Computed values

| Formula | Symmetry | System | measured | Functional | Remark | Average volume per atom [Å^3/atom] |
|---|---|---|---|---|---|---|
| Bi2ZnB2O7 | Pba2 | - | volume = 12.13 Å³/atom (293 K, diffraction) | DFT (PBEsol) | - | 12.1 |
| Ag2InF5 | Immm | - | - | DFT (r2SCAN) | - | 14.8 |
| InHg₂AgTe₃Se | Cm, No. 8 | - | - | LC-ωPBE | - | 31.4 |
| Ta2NiAl | P4mm | - | - | DFT (r2SCAN) | - | 15.1 |
| Rh₂SbTe₆ | C2/m, No. 12 | spin-paired calculation | - | r2SCAN+rVV10 | - | 26.3 |
| monoclinic aluminum molybdate | - | - | - | DFT (PBE) | - | 15.9 |
| Ca-Pd-In compound CaPd₂In₂ | P4/nmm, No. 129 | - | - | DFT (r2SCAN) | - | 22.6 |
| BaZnGe | P63/mmc | - | volume = 27.68 Å³/atom (diffraction) | DFT-LDA | - | 25.8 |
| aluminum bismuth phosphide (Al₂BiP) | I4̄2d, No. 122 | - | - | r2SCAN+rVV10 | - | 25.4 |
| C9H9Cl2NO | P-1 | - | volume = 12.08 Å³/atom (293 K, diffraction) | r2SCAN+rVV10 | - | 10.7 |
| Ba-Ag-Sn compound BaAgSn | C2, No. 5 | - | - | DFT (r2SCAN) | - | 30.2 |
| C₇H₇ClN₂S | P1̄, No. 2 | - | volume = 11.51 Å³/atom (100 K, diffraction) | r2SCAN+rVV10 | - | 11.1 |
| La-Au-Zn compound LaAu₂Zn₂ | I4/mmm, No. 139 | +1% strain applied along the [001] axis | - | vdW-DF-cx | - | 20.4 |
| barium manganese selenide (BaMn₃Se₄) | Cmc2₁, No. 36 | - | - | DFT (r2SCAN) | - | 27.9 |
| C₉H₁₂N₂O₃ | P1̄, No. 2 | - | - | r2SCAN+rVV10 | - | 8.9 |
| Y-Pt-In-Sn compound Y₃Pt₃In₂Sn | Amm2, No. 38 | - | - | DFT (r2SCAN) | - | 21.6 |
| In2B2Al3As7 | R3m | -2% biaxial strain in the (0001) plane | - | PET-OMat-S (machine-learned potential) | - | 21.8 |
| V₂S₃ (vanadium(III) sulfide) | C2/c, No. 15 | - | - | DFT (r2SCAN) | - | 17.2 |
| CsRbV2N4 | F-43m | - | - | optB88-vdW | - | 18.2 |
| inverse spinel iron(II,III) oxide | - | -1.5% strain applied along the [001] axis | unstrained Fe3O4 (Fd-3m): volume = 10.58 Å³/atom (293 K, diffraction) | r2SCAN+rVV10 | - | 10.7 |
| La-Y-Cu-In compound LaYCu₂In₆ | Amm2, No. 38 | - | - | HISS+SOC | - | 23.2 |
| Mo-Sn-Pt compound Mo₆SnPt | Pm3̄, No. 200 | - | - | r2SCAN-L | - | 16.2 |
| strontium calcium zinc antimonide (SrCaZnSb₂) | Cmc2₁, No. 36 | - | - | r2SCAN+rVV10 | - | 29.2 |
| thallium indium plutonium bromide (Tl₂InPuBr₆) | P2₁/c, No. 14 | - | - | r2SCAN+U | - | 36.9 |
| β-mercuric chromate | - | - | - | r2SCAN+rVV10 | - | 14.6 |
| V-Au compound VAu₂ | Immm, No. 71 | - | VAu2 (Cmcm): volume = 15.93 Å³/atom (diffraction) | DFT (r2SCAN) | doubtful: it relaxed to a cell whose proportions differ from the given one's by over 8% | 16.7 |
| yttrium scandium indium nitride (YSc₂InN₄) | P4/mmm, No. 123 | - | - | SOGGA | - | 12.3 |
| PbCO₃ (lead carbonate) | Pmmn, No. 59 | 4 GPa | PbCO3 (Pnma) at ambient pressure: volume = 13.50 Å³/atom (diffraction) | r2SCAN+rVV10 | - | 11.4 |
| SrFe2O5 | Pmc21 | - | - | r2SCAN+U | - | 14.3 |
| CsCl-type RhSc | - | - | volume = 16.45 Å³/atom (diffraction) | r2SCAN+rVV10 | - | 16.4 |
| LaTaO₄ (lanthanum tantalate) | I4₁/a, No. 88 | +2.4% isotropic strain within the (001) plane | unstrained LaTaO4 (Cmc21): volume = 13.70 Å³/atom (diffraction) | PET-OMat-S (machine-learned potential) | - | 14.8 |
| Mn-Co compound Mn₂Co | Cmcm, No. 63 | - | - | DFT (r2SCAN) | - | 12.4 |